Compound; Space group; Case; Functional; Remark; Result; observed
tetragonal CaAl2Te4 (calcium aluminum telluride); I422; -; HSE06 hybrid DFT; -; calculated least direct gap 2.17 eV; -
rock-salt MgS; -; -; DFT-LDA; -; "shear modulus (Hill average) 58.37 GPa; Young's modulus (Hill average) 141.9 GPa; elastic constant C11 164.1 GPa; elastic constant C12 42.83 GPa; elastic constant C44 56.91 GPa"; -
tetragonal intermetallic Ca8Mg7Ni2; I4/mmm; -; r2SCAN meta-GGA; -; formation energy 0.0 eV per atom; -
cubic CaNi3Mn4O12 (calcium nickel manganese oxide); Im-3; -; r2SCAN meta-GGA; -; "density 5.60 g/cm³; energy above competing phases 91 meV/atom; cohesive energy 5.03 eV/atom"; -
wurtzite CuCl; -; uniaxial [1-100] strain of +2%; GW (G0W0@PBE); -; calculated band gap 1.5 eV; unstrained CuCl (F-43m): band gap = 3.4 eV
cubic HgF2 (mercury fluoride); Fm-3m; uniaxial [111] strain of -0.8%; DFT (PBEsol); without LO-TO splitting; highest zone-center phonon 242 cm⁻¹; -
rhombohedral intermetallic SrPtZnGa(11-20) surface; R3m; 10.9 Å thick film; DFT (PBEsol); -; density of states within about 0.2 eV of the Fermi level 0.543 states/eV per atom; -
Cs2Na2SiSe4; Ibam; -; r2SCAN+rVV10; -; "density 3.78 g/cm³; energy above competing phases -4 meV/atom; cohesive energy 3.39 eV/atom"; -
trigonal ordered GeSe0.5Te0.5; P3m1; uniaxial [11-20] strain of +1.5%; HSE06 hybrid DFT; -; calculated band gap 0.5 eV; -
Ti2Al3; P4/m; -; the RPA on formation and cohesion (on PBEsol's orbitals); -; cohesive energy by the RPA 4.09 eV per atom; -
trigonal NiMnWO6 (nickel manganese tungsten oxide); P-31c; -; DFT (PBE); -; volume 10 Å³ per atom; -
La3ScCo4Te4; P-43m; -; DFT (PBEsol); -; hole mass (harmonic mean over directions) 1.649 m_e; -
orthorhombic BaBiCuTe3 (barium bismuth copper telluride); Cmcm; -; HSE06 hybrid DFT; -; calculated band gap 1.4 eV; -
CaMgSi; F-43m; -; HSE06 hybrid DFT; -; calculated least direct gap 1.69 eV; CaMgSi (Pnma): band gap = 0.26 eV (photoemission)
tetragonal intermetallic GdPd6Ag; P4/mmm; -; r2SCAN meta-GGA; -; formation energy -0.4 eV per atom; -
Li4Ru7As6; Im-3m; -; DFT (PBE); -; magnetic moment 0.2 μB per atom; -
Pb2SnBr6; I4/mmm; -; r2SCAN+rVV10; -; "lowest optical vibration at Γ -41 cm⁻¹; highest vibration at Γ, with the longitudinal shift 145 cm⁻¹"; -
CrB-type CaSi; -; -; PET-OMAD-S (machine-learned potential); -; volume 23 Å³ per atom; volume = 24.22 Å³/atom (diffraction)
monoclinic intermetallic MgIn2Sn2; C2/m; -; r2SCAN, from the optical spectrum; -; plasma energy of the free electrons 7.95 eV; -
rock-salt ZrC; -; -1.5% biaxial strain parallel to (001); r2SCAN meta-GGA; -; "lowest optical phonon at the zone centre (negative if imaginary) 377.0 cm⁻¹; resistivity from phonons at 300 K (in the basal plane) 15.80 μΩ cm; resistivity from phonons at 300 K (along c) 18.23 μΩ cm; electron-phonon coupling constant λ 0.188; electrons' mean free path at 300 K 22.93 nm"; "unstrained ZrC (Fm-3m): resistivity = 63.4 μΩ cm (293 K); unstrained ZrC (fcc, Fm-3m): resistivity = 63.4 μΩ cm"
tetragonal intermetallic ZrNi2Al5; I4/mmm; -; r2SCAN meta-GGA; -; "density 4.93 g/cm³; energy above competing phases 3 meV/atom; cohesive energy 4.74 eV/atom; states at Fermi level 0.29 per eV per atom"; -
GaGe2P; R3m; -; an optimally tuned hybrid (PBE-based, with a spin-orbit correction); -; calculated excess of the least direct gap over the band gap, by the optimally tuned hybrid 0.13 eV; -
orthorhombic intermetallic Li2Al; Cmcm; -; r2SCAN+rVV10; -; "density 1.37 g/cm³; energy above competing phases -1 meV/atom; cohesive energy 2.49 eV/atom; states at Fermi level 0.23 per eV per atom"; -
ceria (CeO2); Fm-3m; uniaxial [111] strain of -2%; SevenNet-0 (machine-learned potential); -; volume 14 Å³ per atom; unstrained CeO2 (Fm-3m): volume = 13.19 Å³/atom (295 K, diffraction)
tetragonal Mn3RhB (manganese rhodium boride); P4mm; -; DFT (PBE); -; magnetic moment 0.0 μB per atom; -
rock-salt NaCl; Fm-3m; -; DFT (PBEsol); -; volume 22 Å³ per atom; volume = 22.43 Å³/atom (298 K, diffraction)
Rb2TeBr4; P4/mmm; -; r2SCAN+rVV10; -; "density 3.84 g/cm³; energy above competing phases 46 meV/atom; cohesive energy 2.73 eV/atom"; -
monoclinic Ca2C (calcium carbide); C2/m; -; PBEsol with the coupling to phonons; -; Sommerfeld coefficient γ 7.41 mJ/(mol K²); -
BiSbSe2Te; -; two-dimensional structure, two monolayers in the same orientation, selenium above tellurium; PBE+D3(BJ); -; binding energy of the two layers 0.417 J/m²; -
cubic YC6 (yttrium carbide); Pm-3m; -; DFT-LDA; -; volume 9 Å³ per atom; -
tetragonal Na2CrF6 (sodium chromium fluoride); P4_2/mnm; -; r2SCAN meta-GGA; the magnetic order is undecided; "largest atomic moment 1.61 μB; magnetisation 0.20 T; lead of parallel spins over the best other order 0.0 meV per magnetic atom"; -
orthorhombic Na8LiTe (sodium lithium telluride); Cmcm; -; DFT (PBE); -; "density 1.56 g/cm³; energy above competing phases 41 meV/atom; cohesive energy 1.53 eV/atom; states at Fermi level 0.34 per eV per atom"; -